First-principles data

* Np3Rb2CsO12 (space group R-3m, No. 166): r2SCAN volume 19 Å³ per atom
* Sc4Ba3O9 (space group R-3m, No. 166): r2SCAN energy above hull 0.0 meV/atom, cohesive energy 6.51 eV/atom, density 5.30 g/cm³
* Cd3SeS2 (space group Fdd2, No. 43), antisite Se on the Cd sublattice, at (0.01, 0.08, 0.5) on the 16b Wyckoff position: r2SCAN+rVV10 with HSE06 band edges transition level above valence band (-1/-2) 1.88 eV, transition level below conduction band (-1/-2) 0.01 eV
* Ag3TeS4 (space group I-42m, No. 121): r2SCAN+rVV10 field gradient Vzz (Te) -0.21 ×10²¹ V/m², field gradient's asymmetry (Te) 0.00, field gradient Vzz (S) 15.5 ×10²¹ V/m², field gradient's asymmetry (S) 0.04, quadrupole coupling size (S) 26.0 MHz, highest NQR line (S) 13.0 MHz
* V3Na3O8 (space group C2/m, No. 12): HSE06 calculated band gap 3.0 eV
* PbFCl-type NdSF: r2SCAN mean phonon frequency (Nd) 127 cm-1, mean phonon frequency (S) 243 cm-1, mean phonon frequency (F) 265 cm-1
* Pd2ZrSc (space group P4/mmm, No. 123): r2SCAN resistivity times mean free path along worst axis 8.11 ×10⁻¹⁶ Ω m²
* Cu2CaSr2TlO7 (space group P4/mmm, No. 123), (112)-oriented surface: r2SCAN work function 4.1 eV
* In4YN5 (space group I-4m2, No. 119): LDA volume 16 Å³ per atom
* Bi3Sn3La2 (space group Pmmm, No. 47): r2SCAN+rVV10 formation energy -0.6 eV per atom
* Mn2TaB4 (space group Immm, No. 71): r2SCAN magnetisation 0.88 T, spin polarisation at Fermi level -20 %
* Ga18PtNi8S36 (space group C2/m, No. 12): HSE06 calculated band gap 0.8 eV
* SrIrGa4 (space group Pmma): r2SCAN density 7.92 g/cm³, energy above competing phases 37 meV/atom, cohesive energy 3.91 eV/atom, states at Fermi level 0.26 per eV per atom
* CuPd(110)–Al2O3(01−12) (corundum structure) interface: r2SCAN+rVV10 spacing 2.11 Å
* BaYCuTe3 (space group Cmcm): r2SCAN band edge's slope at 300 K (valence edge at a fixed lattice) 0.04 meV/K, band edge's zero point shift (valence edge at a fixed lattice) 20 meV, band edge's shift at 300 K (valence edge at a fixed lattice) 27 meV
* Ba3BO7P (space group P63mc, No. 186): HSE06 calculated least direct gap 5.00 eV, calculated band gap with spin-orbit coupling 5.00 eV
* Sr2Ba2P2O (space group I4/mmm, No. 139): r2SCAN + SOC (remark: The undoped crystal's own electrons and holes change the coefficient by 10 μV/K or more up to 10¹⁸ per cm³ at 900 K, and the second set's often at heavier doping and lower temperature too. Those values hang on the gap, and on giving electrons and holes the same relaxation time. r2SCAN usually makes a gap too narrow. HSE06 gives these bands a gap of 1.19 eV) undoped conductivity over relaxation time (a, 600 K) 0.0011 ×10¹⁸ per Ω m s, undoped conductivity over relaxation time (a, 900 K) 0.037 ×10¹⁸ per Ω m s, undoped conductivity over relaxation time (c, 600 K) 0.00024 ×10¹⁸ per Ω m s, undoped conductivity over relaxation time (c, 900 K) 0.0079 ×10¹⁸ per Ω m s
* WNiSr2O6 (space group I4/m, No. 87), Fe-for-Ni substitution, substituted fraction x = 1/4: r2SCAN net spin moment of the cell 8.001 μB, largest spin moment on one atom 2.017 μB
* NbTi3 (space group I4/mmm, No. 139): r2SCAN wavelength (dip in reflectance) 460 nm, reflectance (dip in reflectance) 51 %
* V5Ru3 (space group Cmmm): r2SCAN states at the Fermi level 0.64 per eV per atom
* Cr2MgO6 (space group Amm2, No. 38): r2SCAN+U field gradient Vzz (Mg) 1.42 ×10²¹ V/m², field gradient's asymmetry (Mg) 0.91, quadrupole coupling size (Mg) 6.85 MHz, highest NQR line (Mg) 1.84 MHz
* AuCu (space group I41/amd), (101) surface, 10.3 Å film: HSEsol+SOC density of states within about 0.2 eV of the Fermi level 0.240 states/eV per atom
* ScCu2NaSi2Se6 (space group C2, No. 5): HSE06 calculated band gap 2.6 eV
* NdKSe2 (space group R-3m, No. 166): MS1 (remark: not the ground state) formation energy -1.9 eV per atom
* LiCuNpO4 (space group Imma): r2SCAN magnetisation 0.13 T, spin polarisation at Fermi level 91 %
* GdNa2KBr6 (space group R3, No. 146): PBEsol ΔSCF, scaled to measurement estimated energy of Ce³⁺'s lowest 4f-5d absorption 3.64 eV
* GaNiPtRh (space group F-43m, No. 216), (110)-oriented surface, film thickness 4.2 Å: PBEsol work function 5.0 eV
* CsMgH3 (space group Pmmn): r2SCAN density 3.07 g/cm³, energy above competing phases -4 meV/atom, cohesive energy 2.22 eV/atom
* Rh2SbAs (space group Pmn21): r2SCAN nearest neighbours (Rh–As) 2.46 Å, nearest neighbours (Rh–Sb) 2.59 Å
* PdNi2Fe3 (space group Cmmm, No. 65): r2SCAN colour CIELAB (L*) 83, colour CIELAB (a*) 0.00, colour CIELAB (b*) 5, colour CIELAB (C*) 5
* Se5S3 (space group P1, No. 1), at 6 GPa: HSE06+D3 lowest optical phonon at the zone centre (negative if imaginary) 40.36 cm⁻¹
* BeTe (space group F-43m, No. 216), Be 1s level, reference: beryllium, in space group 194: r2SCAN binding energy from the valence band top 112.29 eV, binding energy shift 0.49 eV, initial state part of the shift 0.37 eV, screening part of the shift 0.12 eV